Al4PbBaTe8 (P422, #89), neutral vacancy on the Al sublattice (V_Al) (site 2 of 2), 28 atoms/cell | DFT (PBE) | total magnetic moment per cell: 0.994 μB | highest spin moment of any atom: 0.172 μB
AlF3 (Fd-3m) | r2SCAN+rVV10 | lowest optical phonon frequency at Γ: 175 cm^-1 | frequency of the highest optical mode at the Γ point (LO–TO splitting included): 766 cm^-1
Na6SbSI (F-43m) | r2SCAN+rVV10 | G-modulus: 7.3 GPa | E-modulus: 19 GPa
Na5Te3 (I4/m) | r2SCAN+rVV10 | net magnetization: 0.0 Bohr magnetons per atom
Cd(OH)2·H2O (P21/m) | a hybrid's calculation of manganese's light (HSE06 ΔSCF on r2SCAN+U's structure, scaled to measurement) | Mn²⁺ emission energy: 1.67 eV
scheelite-type ReNaO4 | HSE06 hybrid DFT | cell volume per atom: 14 Å^3/atom
AlBP2 (P-4m2), -2% uniaxial strain along [100] | PBEsol on HSE06 bands+SOC (remark: doubtful) | orientation-averaged electron mobility at 300 K: 233.9 cm2/V·s | electron mobility along the stress direction at 300 K: 167.9 cm2/V·s | electron mobility μ_e at 300 K averaged over directions normal to the stress axis: 267.0 cm2/V·s | μ_p at 300 K (isotropic average): 447.8 cm2/V·s | hole mobility parallel to the applied stress at 300 K: 933.2 cm2/V·s | average hole mobility perpendicular to the stress at 300 K: 205.2 cm2/V·s
Na3VNF5 (P-1) | r2SCAN+U | max. atomic moment: 1.70 μB | magnetic polarization J: 0.00 T | energy of the lowest non-ferromagnetic order relative to the ferromagnetic state: -239.5 meV per magnetic atom
ReTa2Te2 (I4/mmm, #139) | r2SCAN+rVV10 | calculated bandgap: 0.0 eV
Sn2AlRu3 (P-3m1, #164) | r2SCAN meta-GGA | mass density: 10.24 g/cm³ | formation energy with respect to competing phases: 19 meV atom⁻¹ | cohesive energy E_c: 5.14 eV per atom | density of states at the Fermi level: 0.21 per eV per atom
AlInO3 (R3m, #160), under biaxial strain of +2.4% in the (0001) plane | DFT (PBEsol) (remark: doubtful) | directionally averaged hole effective mass (harmonic mean): 1.634 m₀
Mg2Co5SiB2 (P4/mbm) | r2SCAN meta-GGA | direction-averaged CLTE at 300 K (full QHA with r2SCAN): 9.0 10⁻⁶/K | fraction of the positive thermal expansion cancelled by negative-Grüneisen phonons at 300 K (r2SCAN): 0.0 %
Ba2AsCl (R-3m, #166) | r2SCAN meta-GGA | net magnetization: 0.0 Bohr magnetons per atom
BeAuLu (P63/mmc, #194) | r2SCAN meta-GGA | mass density: 11.81 g/cm³ | formation energy with respect to competing phases: 108 meV atom⁻¹ | cohesive energy E_c: 4.41 eV per atom | density of states at the Fermi level: 0.64 per eV per atom
InGaO3 (C2/m, #12) | r2SCAN meta-GGA (remark: doubtful) | directionally averaged hole effective mass (harmonic mean): 0.849 m₀
MoW2 (I4/mmm, #139), substitutional Fe impurity at the W site (Fe_W), substitution level 1/18 | r2SCAN+rVV10 | electronic DOS in a window of about ±0.4 eV centered on the Fermi energy: 0.652 states/eV per atom
Zn2CaAs2 (P-3m1, #164), using the CaZn2P2 cell parameters | DFT (PBE) | calculated bandgap: 0.6 eV
ZnBeSeTe (R3m, #160), under biaxial strain of -3% in the (0001) plane | DFT (PBEsol) | a-axis length: 3.856 angstrom | unit-cell edge length c: 19.74 angstrom | mass density: 5.505 g/cm³ | ⟨d_NN⟩: 2.299 angstrom | d_min(Se–first shell): 2.203 angstrom | longest Se bond length in the first coordination shell: 2.405 angstrom
Ti2HfC2N (P-3m1, #164) | PET-OMat-S (machine-learned potential) | lowest optical-branch frequency at the BZ center (negative for an imaginary mode): 157.5 cm^-1
Zn3Rh2Y (P6/mmm, #191) | r2SCAN+rVV10 | cell volume per atom: 16 Å^3/atom
CuGdTlI5 (C2/c, #15) | r2SCAN meta-GGA | mass density: 5.34 g/cm³ | formation energy with respect to competing phases: 47 meV atom⁻¹ | cohesive energy E_c: 3.05 eV per atom
UHg2O4 (C2/m, #12) | r2SCAN+rVV10 | calculated bandgap: 1.3 eV
rutile SnO2 | DFT (PBE) | calculated minimum vertical band gap: 0.632 eV; vs experiment: band gap = 3.54 eV
ScBiSe2Te, 2D slab | DFT (PBEsol) | VBM depth below vacuum: 6.0 eV